First-principles data

Hf2Ni2Rh4B in I4/mmm, tetragonal / r²SCAN (remark: metallic, and in good metals electrons carry most of the heat) / K/G 2.44 / vl 5.39 km/s / shear wave velocity 2.77 km/s / average acoustic velocity 3.10 km/s / Debye temp. 388 K / κph,min 1.1 W/mK
Ba2LaFeO6 in Fm-3m, cubic / r²SCAN+U / K/G 2.21 / vl 5.76 km/s / shear wave velocity 3.06 km/s / average acoustic velocity 3.42 km/s / Debye temp. 414 K / κph,min 1.1 W/mK
Sr3Pt7Si2 in R-3m / r²SCAN (remark: metallic, and in good metals electrons carry most of the heat) / K/G 2.30 / vl 4.04 km/s / shear wave velocity 2.12 km/s / average acoustic velocity 2.37 km/s / Debye temp. 265 K / κph,min 0.65 W/mK
VMnRhIr in Pmmm / r²SCAN (remark: metallic, and in good metals electrons carry most of the heat) / K/G 1.95 / vl 5.34 km/s / shear wave velocity 2.95 km/s / average acoustic velocity 3.29 km/s / Debye temp. 410 K / κph,min 1.1 W/mK
Sr2CaAsN in P4/mmm, tetragonal / r²SCAN+rVV10 / K/G 1.22 / vl 5.41 km/s / shear wave velocity 3.39 km/s / average acoustic velocity 3.73 km/s / Debye temp. 383 K / κph,min 0.81 W/mK
M'-yttrium tantalate / r²SCAN / K/G 2.05 / vl 5.86 km/s / shear wave velocity 3.18 km/s / average acoustic velocity 3.55 km/s / Debye temp. 459 K / κph,min 1.3 W/mK [experimental value: YTaO4 (C2/c): mean speed of sound 2.948 km/s (polycrystal, ultrasonic pulse echo)]
CuAlZrS4 in Imma, orthorhombic / r²SCAN / K/G 2.25 / vl 6.08 km/s / shear wave velocity 3.21 km/s / average acoustic velocity 3.59 km/s / Debye temp. 400 K / κph,min 0.98 W/mK
Sc2Hf2Rh3 in R-3m, rhombohedral / r²SCAN (remark: metallic, and in good metals electrons carry most of the heat) / K/G 2.27 / vl 4.71 km/s / shear wave velocity 2.48 km/s / average acoustic velocity 2.77 km/s / Debye temp. 310 K / κph,min 0.76 W/mK
Ba6IrPtAu2 in R3, rhombohedral / r²SCAN (remark: metallic, and in good metals electrons carry most of the heat) / K/G 2.76 / vl 2.45 km/s / shear wave velocity 1.21 km/s / average acoustic velocity 1.36 km/s / Debye temp. 117 K / κph,min 0.23 W/mK
DyNi2Si2 in I4/mmm, tetragonal / r²SCAN (remark: metallic, and in good metals electrons carry most of the heat) / K/G 1.90 / vl 5.77 km/s / shear wave velocity 3.21 km/s / average acoustic velocity 3.58 km/s / Debye temp. 434 K / κph,min 1.1 W/mK
CsRbSiTeS2 in C2/m, monoclinic / r²SCAN+rVV10 / K/G 2.11 / vl 2.72 km/s / shear wave velocity 1.47 km/s / average acoustic velocity 1.64 km/s / Debye temp. 150 K / κph,min 0.30 W/mK
B20 cobalt monosilicide / r²SCAN / K/G 1.86 / vl 7.85 km/s / shear wave velocity 4.39 km/s / average acoustic velocity 4.89 km/s / Debye temp. 664 K / κph,min 1.9 W/mK [experimental value: Debye temperature 625 K (single crystal, from elastic constants, from measured low-temperature elastic constants)]
In2Te2S in Imm2, orthorhombic / r²SCAN+rVV10 / K/G 1.76 / vl 2.88 km/s / shear wave velocity 1.64 km/s / average acoustic velocity 1.82 km/s / Debye temp. 170 K / κph,min 0.33 W/mK
Ti3ZnN in Pm-3m, cubic / r²SCAN (remark: metallic, and in good metals electrons carry most of the heat) / K/G 1.74 / vl 7.52 km/s / shear wave velocity 4.29 km/s / average acoustic velocity 4.77 km/s / Debye temp. 594 K / κph,min 1.6 W/mK
Cs4HfSe4 in I-42m / r²SCAN+rVV10 / K/G 3.52 / vl 2.32 km/s / shear wave velocity 1.05 km/s / average acoustic velocity 1.19 km/s / Debye temp. 102 K / κph,min 0.20 W/mK
AgIn in Pmmn / r²SCAN (remark: metallic, and in good metals electrons carry most of the heat) / K/G 6.69 / vl 3.00 km/s / shear wave velocity 1.06 km/s / average acoustic velocity 1.20 km/s / Debye temp. 131 K / κph,min 0.38 W/mK